We ran r2SCAN on Nb5Ru6Zn (space group #65) and found that its bare conduction-electron plasma energy Ep is 3.54 eV, its smallest eigenvalue of the unscreened plasma frequency tensor is 3.31 eV, its lowest volume plasmon energy Ep is 14.85 eV, its solar-weighted absorptance of an optically thick sample is 40 %, its visible transmittance T_vis at a film thickness of 10 nm is 12 % and its hyperbolic bandwidth is 0.00 eV.

We ran PBEsol on BiO8Sb3 (space group #5) (+3% (001) biaxial strain, out-of-plane dimension fixed) and found that its lowest zone-center optical phonon frequency (negative if imaginary) is 45.35 cm^-1, its average high-frequency dielectric constant is 5.606 and its direction-averaged n(0) is 2.368.

We ran r2SCAN on Mg5Ni4Cu (space group P4/mmm) and found that its average Bader volume per Mg atom is 5.4 Å^3, its average Bader volume per Ni atom is 22.4 Å^3 and its average Bader volume per Cu atom is 23.1 Å^3.

We ran r2SCAN on Ag3Ba2Ga5 (space group #115) and found that its electronic DOS at the Fermi energy is 0.41 per eV per atom.

When layered double perovskite Bi2Cl12Cs4Mn is calculated with r2SCAN+U+rVV10, the average spin moment per Mn atom including induced moments is 5 μ_B.

We ran r2SCAN+U on CrFeO12V4 (space group #5) and found that its n-type DOS effective mass is 3.8 m0, its electron effective density of states (Nc) at 300 K is 1.9e+20 per cm³, its separation between the lowest conduction band and the next one of the same spin is 0.13 eV, its absolute energy difference between the majority- and minority-spin conduction band edges is 0.64 eV, its hole effective mass mh* is 11 m0 and its valence-band density-of-states effective mass is 7.6 m0.

We ran r2SCAN on the neutral platinum vacancy (V_Pt) (site 4 of 4) in Pt8Sr3Y (space group #8) (supercell of 36 atoms) and found that its mean radial displacement of the defect's first coordination shell (positive outward) is 0.013 angstrom and its greatest distance moved by any host atom is 0.112 angstrom.

When C20H28MnNa2O26 (space group #12) is calculated with r2SCAN+U+rVV10, the total magnetic moment per atom is 0.06 Bohr magnetons per atom.

We ran sX-LDA on LaYO3 (lanthanum yttriate) (space group #156) and found that its theoretical band gap is 5.25 eV.

We ran r2SCAN on In4NSbAs2 (space group Pm) and found that its D_calc is 5.929 g/cc, its ⟨dNN⟩ is 2.436 angstrom, its length of lattice vector a is 5.869 angstrom, its cell parameter along the b axis is 4.183 angstrom, its c-axis lattice parameter is 8.497 angstrom and its lattice parameter β (conventional cell) is 90.37 °.

When BaCaO6RaS (space group #216) is calculated with PBEsol+D3(BJ), the isotropic shear modulus μ (Hill approximation) is 77.98 GPa, the Young's modulus E in the Hill approximation is 196.7 GPa, the elastic stiffness coefficient c11 is 233.8 GPa, the elastic stiffness coefficient c12 is 88.79 GPa and the elastic stiffness coefficient c44 is 81.85 GPa.

We ran AFQMC on ClF2K (space group #166) and found that its E_coh is 2.712 eV/atom.

We ran HSE06 on Br12K4Pb3Sn (space group #87) and found that its atomic volume is 38.6 Å³ per atom.

When Al5PtRhSr (space group #44) is calculated with r2SCAN, the Sr 4d PDOS at EF (states/eV/Sr atom) is 0.36, the Rh 4d PDOS at EF (states/eV/Rh atom) is 0.42, the Pt 5d PDOS at EF (states/eV/Pt atom) is 0.20 and the Al 3p PDOS at EF (states/eV/Al atom) is 0.35.

When F5GaIn2 (space group #15) is calculated with r2SCAN and r2SCAN+rVV10, the ε∞ is 3.91, the ionic permittivity is 17.7, the optical index n is 1.98, the birefringence is 0.264, the sub-bandgap reflectance is 0.108 and the clamped-ion polarisability is 15.6 Å³ per formula unit.

When Ac2CdO6Ru (space group #14) is calculated with r2SCAN, the ΔE_hull is 0.0 meV per atom, the E_coh is 5.63 eV/atom, the D_calc is 8.90 g/cc and the ΔEf with SOC is -2.483 eV/atom.

When Hf2S (dihafnium sulfide) (space group #194) is calculated with r2SCAN, the lowest zone-center optical phonon frequency (negative if imaginary) is 78.99 cm^-1.

When As4CaNi6 (space group #187) is calculated with r2SCAN, the bare conduction-electron plasma energy Ep is 3.54 eV, the smallest eigenvalue of the unscreened plasma frequency tensor is 3.30 eV, the lowest volume plasmon energy Ep is 18.56 eV, the solar-weighted absorptance of an optically thick sample is 45 %, the visible transmittance T_vis at a film thickness of 10 nm is 33 % and the hyperbolic bandwidth is 0.00 eV.

When Ni(001) on NaTaO3(001) is calculated with r2SCAN+rVV10 with HSE06 band edges, the ΦBn is 0.36 eV.

When Li2Fe3PtO8 (space group R-3m) is calculated with r2SCAN+U, the Fe 3d PDOS at EF (states/eV/Fe atom) is 0.14, the Pt 5d PDOS at EF (states/eV/Pt atom) is 0.33 and the O 2p PDOS at EF (states/eV/O atom) is 0.25.

We ran r2SCAN on CuMg3PtY3Zn (space group #174) and found that its n(Zn 3d) per atom summed over filled states is 9.9 and its normalized first moment of the occupied Zn 3d projected density of states about EF is -7.19 eV.

When La2PdZn3 (space group Fmmm) is calculated with r2SCAN, the L* (CIELAB colour) is 83, the redness (a*) is -1, the CIE 1976 b* coordinate is 14 and the chroma in the CIE L*a*b* colour space is 15.

When wolframite InTaO4 (space group P2/c) is calculated with HSE06, the atomic volume is 12.0 Å³ per atom. In the lab, InTaO4 (P2/c) shows a volume of 11.98 Å³/atom (diffraction).

When the (101) surface of Rb2Se5 (space group P212121) (ending in Se over Se, Se and RbSe) is calculated with r2SCAN+rVV10, the γ_surf is 0.26 J m-2.

When tetragonal NbP(001)/orthorhombic BiVO4(010) is calculated with r2SCAN+rVV10, the shortest interfacial contact distance is 2.07 angstrom.

When Fe2RaSe4 (space group #87) is calculated with r2SCAN+rVV10, the ⟨q_Bader⟩(Ra) is 1.56 e, the ⟨q_Bader⟩(Fe) is 0.91 e and the ⟨q_Bader⟩(Se) is -0.85 e.

We ran r2SCAN on AcAuGa6 (space group #123) and found that its Ac 6d PDOS at EF (states/eV/Ac atom) is 0.24, its Ac 5f PDOS at EF (states/eV/Ac atom) is 0.11, its Au 5d PDOS at EF (states/eV/Au atom) is 0.057, its Ga 4s PDOS at EF (states/eV/Ga atom) is 0.053 and its Ga 4p PDOS at EF (states/eV/Ga atom) is 0.16.

When Al4In2P3Sb3 (space group #156) (-2% (11-20) biaxial strain) is calculated with r2SCAN (remark: without LO-TO splitting), the ω_max(Γ) is 457 cm^-1.

We ran r2SCAN on In8GaBi2 (space group Immm) and found that its ⟨q_Bader⟩(In) is 0.10 e, its ⟨q_Bader⟩(Ga) is -0.14 e and its ⟨q_Bader⟩(Bi) is -0.34 e.

We ran r2SCAN on In3RhY8 (space group #186) and found that its theoretical band gap is 0.00 eV.

We ran r2SCAN on WRh9Ga2 (space group P4/mmm) and found that its density of states at the Fermi level with spin-orbit coupling is 0.92 per eV per atom.

When the (11-20) surface of CdGe8S (space group R3m) is calculated with r2SCAN, the γ_surf is 1.00 J m-2.